Measured properties

CoCr2O4 (Fd-3m, 56 atoms per cell, powder) by measurement -> unit-cell volume 578.4 Å³, or 10.33 Å³ per atom
K2Be2Si6O15 (Cmc21, Z = 4, diffraction) by measurement -> unit-cell volume 1321 Å³, or 13.21 Å³ per atom
PtBi (NiAs type, P63/mmc, 4 atoms per cell) by measurement -> unit-cell volume 88.32 Å³, or 22.08 Å³ per atom
CuAgO2 (R-3m, hexagonal axes, 12 atoms per cell, diffraction) by measurement -> unit-cell volume 148.7 Å³, or 12.39 Å³ per atom
KH2PO4 (tetragonal, I-42d, 32 atoms per cell, single crystal, 298 K, X-ray diffraction) by measurement -> unit-cell volume 387 Å³, or 12.10 Å³ per atom
H4OF2 (P21/c, Z = 4, diffraction) by measurement -> unit-cell volume 235.5 Å³, or 8.41 Å³ per atom
Pr5Ni6In11 (Cmmm, Z = 2) by measurement -> unit-cell volume 935.2 Å³, or 21.25 Å³ per atom
ZrP2O7 (Pa-3, 40 atoms per cell) by measurement -> unit-cell volume 560.5 Å³, or 14.01 Å³ per atom